DFT results

compound	symmetry	system	lab value	functional	remark	theoretical band gap [eV]
PdCu6Ge	P-6m2	-	-	SCAN	-	0.00
trigonal Rb3CdMn2Cl9	P-3m1, No. 164	-	-	hybrid DFT (HSE06)	-	4.17
cubic Cs2LiBiBr6	Fm-3m, No. 225	-	-	PBE0	-	4.41
tetragonal Mg5Zr3	I4/mmm, No. 139	(001) in-plane biaxial strain of -1.5%	-	DFT (r2SCAN)	-	0.00
monoclinic CsIr(PO4)2	C2/m, No. 12	-	-	hybrid DFT (HSE06)	-	1.53
fluorite-type barium dichloride	-	-	-	r2SCAN+rVV10	-	5.98
Li2US4	Imma	-	-	hybrid DFT (HSE06)	-	1.61
YVF7	P21/c	-	-	hybrid DFT (HSE06)	-	3.35
monoclinic Cu2TeSe3	Cc, No. 9	-	-	DFT (r2SCAN)	-	0.52
monoclinic Cu2CdSiS2Te2	C2, No. 5	uniaxial strain ε = +1% along [001]	-	DD-r2SCANH	-	1.70
hexagonal boron monophosphide	P6_3/mmc, No. 194	-	BP (F-43m): band gap 2.0 eV (298 K)	GFN1-xTB (tight binding)	doubtful: it relaxed to a cell whose proportions differ from the given one's by over 8%	0.00
SrZnO2	P3121	-	SrZnO2 (Pnma): band gap 3.95 eV (nanostructure, optical absorption edge)	hybrid DFT (HSE06)	-	3.85
CsAg2RhF6	R-3	+0.8% uniaxial strain along [11-20]	-	hybrid DFT (HSE06)	-	3.92
rhombohedral SnTiPtSe6	R3, No. 146	-	-	rev-vdW-DF2	-	0.00
trigonal VTiSi2C4	P3m1, No. 156	-	-	hybrid DFT (HSE06)	-	0.00
rhombohedral MgNi2In4	R-3m, No. 166	-	-	DFT (r2SCAN)	-	0.00
rhombohedral KYbAsO4	R-3, No. 148	-	-	hybrid DFT (HSE06)	-	1.27
orthorhombic Nb6VW	Amm2, No. 38	-	-	DFT (r2SCAN)	-	0.00
KCaCoCl5	C2/c	-	-	r2SCAN+U+rVV10	-	3.79
tetragonal In2Al2PAs3	P-4m2, No. 115	-	-	DFT (PBEsol)	-	0.84
Cs2PbF6	P-3m1	at 1.5 GPa	-	hybrid DFT (HSE06)	-	5.92
hexagonal barium cobalt orthosilicate	P6_3, No. 173	-	-	hybrid DFT (HSE06)	-	4.46
ScAlGa	Cmcm	-	-	DFT (PBEsol)	-	0.00
monoclinic Ca2RuN2	C2/m, No. 12	-	-	hybrid DFT (HSE06)	-	0.00